Reported measurements

CsO2 (C11a, I4/mmm, Z = 2) by measurement -> unit-cell volume 145.9 Å³, or 24.31 Å³ per atom
Fe3Al (DO3, Fm-3m, Z = 4, given for 25-35 at.% Al) by measurement -> unit-cell volume 193.1 Å³, or 12.07 Å³ per atom
C10H26IKN2O6 (P-1, 46 atoms per cell, 293 K, diffraction) by measurement -> unit-cell volume 440.7 Å³, or 9.58 Å³ per atom
Co2TiSn (Fm-3m, Z = 4) by measurement -> unit-cell volume 224.3 Å³, or 14.02 Å³ per atom
AgAsSe3F6 (C2/m, Z = 4, 173 K, diffraction) by measurement -> unit-cell volume 760.1 Å³, or 17.28 Å³ per atom
CrHgPb2O6 (P-1, 20 atoms per cell, 293 K, diffraction) by measurement -> unit-cell volume 331.2 Å³, or 16.56 Å³ per atom
BaAgSb (P63/mmc, Z = 2, diffraction) by measurement -> unit-cell volume 185.9 Å³, or 30.99 Å³ per atom
Ba5P4 (Cmce, 36 atoms per cell) by measurement -> unit-cell volume 1161 Å³, or 32.24 Å³ per atom
SmAlO3 (rhombohedral, R-3c, hexagonal axes, 30 atoms per cell, 1123 K, hexagonal cell) by measurement -> unit-cell volume 320.9 Å³, or 10.70 Å³ per atom
NaFeO2 (γ, P41212, Z = 4, 1273 K, neutron powder diffraction) by measurement -> unit-cell volume 232.7 Å³, or 14.54 Å³ per atom
MoCl2 (Cmce, 72 atoms per cell, diffraction) by measurement -> unit-cell volume 1785 Å³, or 24.79 Å³ per atom
Os (hcp, P63/mmc, 2 atoms per cell) by measurement -> unit-cell volume 27.96 Å³, or 13.98 Å³ per atom
VSi2 (P6422, Z = 3, diffraction) by measurement -> unit-cell volume 115.4 Å³, or 12.82 Å³ per atom
Pt3Tm (ordered Cu3Au type, Pm-3m, Z = 1) by measurement -> unit-cell volume 66.05 Å³, or 16.51 Å³ per atom
LiNdGeO4 (Pbcn, 28 atoms per cell, diffraction) by measurement -> unit-cell volume 328 Å³, or 11.72 Å³ per atom
FeCO3 (siderite, calcite type, R-3c, hexagonal axes, Z = 6) by measurement -> unit-cell volume 292.7 Å³, or 9.76 Å³ per atom
CoB (Pnma, Z = 4, diffraction) by measurement -> unit-cell volume 62.86 Å³, or 7.86 Å³ per atom
Mn (α, cI58, I-43m, 58 atoms per cell) by measurement -> unit-cell volume 707.3 Å³, or 12.20 Å³ per atom
ScGaZn4O7 ((1,4)-type, P63/mmc, 26 atoms per cell) by measurement -> unit-cell volume 303.1 Å³, or 11.66 Å³ per atom
NaCl (Fm-3m, 8 atoms per cell, single crystal) by measurement -> unit-cell volume 175.6 Å³, or 21.95 Å³ per atom
PrNiGe2 (Cmcm, 16 atoms per cell, powder X-ray diffraction) by measurement -> unit-cell volume 299.7 Å³, or 18.73 Å³ per atom
InCuSe2 (I-42d, Z = 4, powder) by measurement -> unit-cell volume 389 Å³, or 24.31 Å³ per atom
GdCo2Ge2 (ThCr2Si2-type tetragonal, I4/mmm, 10 atoms per cell, 300 K, powder x-ray diffraction) by measurement -> unit-cell volume 160.8 Å³, or 16.08 Å³ per atom
Ba2SiO4 (Pnma, 28 atoms per cell, diffraction) by measurement -> unit-cell volume 443.4 Å³, or 15.84 Å³ per atom
K3Cr2P3S12 (P21/c, Z = 4, diffraction) by measurement -> unit-cell volume 2092 Å³, or 26.15 Å³ per atom
MoN (hexagonal, P63mc, 16 atoms per cell, superstructure cell with doubled axes) by measurement -> unit-cell volume 159.2 Å³, or 9.95 Å³ per atom
C3H4ON2 (P21/c, 40 atoms per cell, 100 K, diffraction) by measurement -> unit-cell volume 328.2 Å³, or 8.21 Å³ per atom
CeNi5 (P6/mmm, 6 atoms per cell, experimental value quoted from Buschow) by measurement -> unit-cell volume 82.55 Å³, or 13.76 Å³ per atom
NaAl6Fe3Si6B3O30F (R3m, hexagonal axes, Z = 3, diffraction) by measurement -> unit-cell volume 1568 Å³, or 10.45 Å³ per atom
ZrC (NaCl type, Fm-3m, 8 atoms per cell, 296 K) by measurement -> unit-cell volume 102.7 Å³, or 12.84 Å³ per atom
Ca2AgSi3 (Fmmm, 48 atoms per cell) by measurement -> unit-cell volume 1035 Å³, or 21.55 Å³ per atom
HoBi (Fm-3m, Z = 4, single crystal, 6 K, low-temperature single-crystal X-ray diffraction) by measurement -> unit-cell volume 239.4 Å³, or 29.93 Å³ per atom